InS (C2/m, No. 12), -1% biaxial strain parallel to (001) by r²SCAN0 -> theoretical band-gap energy 2.54 eV; vs measured: unstrained InS (β, orthorhombic, Pnnm): band gap 2.07 eV (indirect)
ordered MoSe0.5Te1.5 (Pmm2, No. 25) by LDA+SOC -> theoretical band-gap energy 0.57 eV
NaNH2 (Fddd) by HSE -> theoretical band-gap energy 3.42 eV
ordered Sr0.25Ca0.75O (Pm-3m, No. 221) by DD-r²SCANH with spin-orbit coupling -> theoretical band-gap energy 6.38 eV
Nb2BaKO6 (P4/mmm, No. 123) by r²SCAN -> theoretical band-gap energy 0.00 eV
antifluorite Na2Se (Fm-3m) by GW (G0W0 from PBEsol) -> theoretical band-gap energy 3.57 eV
CaPd5P (P4/mmm) by r²SCAN -> theoretical band-gap energy 0.00 eV
NaAlSe2 (I4/mcm) by HSE -> theoretical band-gap energy 3.30 eV
KSb3O4I2 (P1) by G0W0 with spin-orbit coupling -> theoretical band-gap energy 3.38 eV
Pb2TlYb2 (Cmmm, No. 65) by r²SCAN -> theoretical band-gap energy 0.00 eV
Al2GaB3N6 (Cm, No. 8) by PBE0@PBE -> theoretical band-gap energy 3.60 eV
Pb2SnTiO6 (P4mm), at 3 GPa by DFT-LDA -> theoretical band-gap energy 1.69 eV
AuAgSe (Pnma, No. 62) by HSE -> theoretical band-gap energy 1.20 eV
ZrBa2S6 (P42/nmc, No. 137) by r²SCAN+rVV10 -> theoretical band-gap energy 1.52 eV
AlBAs2 (P-4m2, No. 115), under 2 GPa pressure by GGA-PBEsol -> theoretical band-gap energy 0.51 eV
sulvanite-type TaCu3Se4 by HSE -> theoretical band-gap energy 2.47 eV; vs measured: optical gap 2.35 eV (at an unstated temperature, by optical absorption)
Al2NiCo (P4/mmm, No. 123) by GGA-PBE -> theoretical band-gap energy 0.00 eV
HgAu3Pd4 (Im-3m, No. 229) by r²SCAN -> theoretical band-gap energy 0.00 eV
MoTlCl6 (R-3, No. 148) by r²SCAN+U+rVV10 -> theoretical band-gap energy 1.31 eV
BaAc2O4 (P63/mmc) by HSE -> theoretical band-gap energy 4.33 eV
KBr2 (I4/mmm, No. 139) by r²SCAN+rVV10 -> theoretical band-gap energy 0.00 eV
Bi2PbO6 (P-31m, No. 162) by HSE -> theoretical band-gap energy 1.25 eV; vs measured: optical gap 1.92 eV (PbSb2O6 type, diffuse reflectance)
Rh3Er2Ge (R-3m, No. 166) by r²SCAN (remark: 4f levels left out) -> theoretical band-gap energy 0.00 eV
cubic ZnS, uniaxial [110] strain of +2%, laterally clamped by GGA-PBEsol -> theoretical band-gap energy 1.96 eV; vs measured: unstrained ZnS (β, F-43m): band gap 3.6 eV (0 K)
RbCl5 (I4/mmm, No. 139) by HSE -> theoretical band-gap energy 3.87 eV
wurtzite AlP (P63mc) by PBE0@PBE -> theoretical band-gap energy 3.35 eV; vs measured: AlP (F-43m): band gap 2.43 eV
rock-salt SrTe, +0.8% biaxial strain parallel to (001) by GW (G0W0 from PBE) -> theoretical band-gap energy 2.83 eV; vs measured: unstrained SrTe (Fm-3m): smallest direct gap 3.6 eV (optical spectroscopy)
half-Heusler NiScSb by PBEsol+SOC -> theoretical band-gap energy 0.25 eV; vs measured: band gap 0.38 eV (Arrhenius fit of resistivity)
Ti2BiNaO6 (Pmc21, No. 26) by an optimally tuned hybrid with spin-orbit coupling -> theoretical band-gap energy 3.79 eV; vs measured: Bi0.5Na0.5TiO3 (rhombohedral perovskite, R3c): band gap 3.3 eV
SrB2C2 (P4/mbm, No. 127) by r²SCAN+rVV10 -> theoretical band-gap energy 0.00 eV
Ni4Co3Fe3 (P4mm, No. 99) by GGA-PBEsol (remark: doubtful) -> theoretical band-gap energy 0.00 eV
AgF4 (Fdd2) by r²SCAN+rVV10 -> theoretical band-gap energy 0.44 eV